{"compound": "SrGa₂B₂O₇", "space_group": "Cmcm, No. 63", "system": "for T = 300 K", "method": "r²SCAN", "phonon frequency below which 90% of the heat is carried for a grain size of 100 nm [cm^-1]": 326}
{"compound": "WMoRhCu", "space_group": "Pmmm", "system": "on the lattice of WMoRhPt", "method": "MACE-MPA-0 (machine-learned potential)", "remark": "without LO-TO splitting", "highest optical phonon frequency at Γ [cm^-1]": 184}
{"compound": "Co₃Ni₈", "space_group": "C2/m, No. 12", "system": "(113) surface", "method": "the study of a molecule's splitting in DFT (r²SCAN, on a path from the gas that only a learned potential relaxed)", "remark": "on (113)", "DFT-r2SCAN reaction barrier for H₂S dissociation starting from the free molecule and clean surface [eV]": 0.00}
{"compound": "YMn₆Al₆", "space_group": "Imm2, No. 44", "method": "r²SCAN", "Y 4d PDOS at E_F (states/eV/Y atom)": 0.51, "Mn 3d PDOS at E_F (states/eV/Mn atom)": 0.62, "Al 3p PDOS at E_F (states/eV/Al atom)": 0.23}
{"compound": "LaMg₂InGe", "space_group": "I4mm, No. 107", "method": "r²SCAN", "elastic constant C11 [GPa]": 91.2, "elastic constant C12 [GPa]": 38.5, "elastic constant C13 [GPa]": 40.9, "elastic constant C33 [GPa]": 88.3, "elastic constant C44 [GPa]": 36.8, "elastic constant C66 [GPa]": 42.5}
{"compound": "ZnVSF₅", "space_group": "P1̄, No. 2", "method": "r²SCAN+U", "occupation n_2p per F atom": 5.6, "mean energy of the filled fluorine 2p states measured from the valence band edge [eV]": -4.87}
{"compound": "LiInS2", "space_group": "Pna21", "system": "on the r2SCAN structure", "method": "r²SCAN0", "computed E_g [eV]": 4.3, "experiment": "band gap = 3.56 eV (295 K, optical transmittance)"}
{"compound": "Ba₃Sc₂O₅I₂", "space_group": "I4/mmm, No. 139", "method": "r²SCAN+rVV10 shifted to the HSE06 gap", "n_o(589 nm)": 2.07, "refractive index along the c axis at 589 nm": 2.09}
{"compound": "LaMg3Co", "space_group": "P21/m", "method": "r²SCAN", "resistivity–mean free path product along the worst axis [×10⁻¹⁶ Ω m²]": 46.1}
{"compound": "Ca2NiMnCm2O8", "space_group": "Cm", "method": "r²SCAN+U", "electron effective mass along b [m0]": 3.5, "electron effective mass m_e* at 16° from the (001) normal [m0]": 11, "electron m* at 16° relative to the a axis [m0]": 12}
{"compound": "NH₄NaNi₃(P₂O₇)₂·2H₂O", "space_group": "C2/c, No. 15", "method": "r²SCAN+U", "largest magnetic moment from the spin density integrated over an atomic sphere [μ_B]": 1.74, "mean spin-splitting energy over the uppermost 1 eV of the occupied bands [eV]": 0.015, "avg. spin splitting (CBM to CBM + 1 eV) [eV]": 0.003, "relative energy of the lowest-lying non-altermagnetic spin structure (lowest altermagnet taken as zero) [meV per magnetic atom]": 0.0}
{"compound": "Ti₃VAl₂", "space_group": "Cmmm, No. 65", "method": "r²SCAN", "magnetic moment at the V site [μ_B]": 1.23}
{"compound": "In₃AsS₂", "space_group": "Immm, No. 71", "method": "r²SCAN", "hyperbolic bandwidth [eV]": 0.00, "average imaginary part of the interband relative permittivity (800–2500 nm)": 19}
{"compound": "CoNiPt₂", "space_group": "P4/mmm, No. 123", "method": "r²SCAN with spin–orbit coupling", "spin part of the magnetisation [T]": 0.83}
{"compound": "amorphous Ti39Si37Hf24 oxide", "method": "r²SCAN+rVV10", "remark": "a learned potential made the glass; this method failed its lab check; its conductivities tend to be low", "AF thermal conductivity at 100 K [W m-1 K-1]": 0.387, "AF thermal conductivity at 150 K [W m-1 K-1]": 0.544, "AF thermal conductivity at 200 K [W m-1 K-1]": 0.660, "AF thermal conductivity at 250 K [W m-1 K-1]": 0.746, "AF thermal conductivity at 400 K [W m-1 K-1]": 0.897, "AF thermal conductivity at 500 K [W m-1 K-1]": 0.950}
{"compound": "Ba₂Au₄Ge₃Sb", "space_group": "P4̄m2, No. 115", "method": "r²SCAN", "Ba 5d PDOS at E_F (states/eV/Ba atom)": 0.44, "Au 5d PDOS at E_F (states/eV/Au atom)": 0.14, "Ge 4s PDOS at E_F (states/eV/Ge atom)": 0.048, "Ge 4p PDOS at E_F (states/eV/Ge atom)": 0.66, "Sb 5s PDOS at E_F (states/eV/Sb atom)": 0.098, "Sb 5p PDOS at E_F (states/eV/Sb atom)": 0.39}